First-principles data

When NbRuAl2 [P4/mmm] is calculated with DFT-LDA, the formation energy per atom is -0.5 eV/atom.

When HfZrTiTe₆ [P3m1, trigonal] is calculated with DFT-LDA, the formation energy per atom is -0.8 eV/atom.

When Ti2CuSb3 [P-4m2] is calculated with r²SCAN, the formation energy per atom is -0.3 eV/atom.

We ran DFT-LDA on CuSn2As3 [Cc] (remark: doubtful: it includes the strain energy of another functional's geometry) and found that its formation energy per atom is 0.0 eV/atom.

When HfCuNiAl [F4̄3m, cubic] is calculated with RPA@r2SCAN, the formation energy per atom is -0.5 eV/atom.

When ScAgGa [P6̄m2, hexagonal] is calculated with r²SCAN, the formation energy per atom is -0.5 eV/atom.

When Sc₅Ga₃ [P6₃/mcm, hexagonal] is calculated with vdW-DF3-opt2, the formation energy per atom is -0.5 eV/atom. Measurements on it find a formation enthalpy of -475 kJ/mol (by high-temperature direct synthesis calorimetry).

We ran r²SCAN on HfZr2C3 [I4/mmm] and found that its formation energy per atom is -1.1 eV/atom.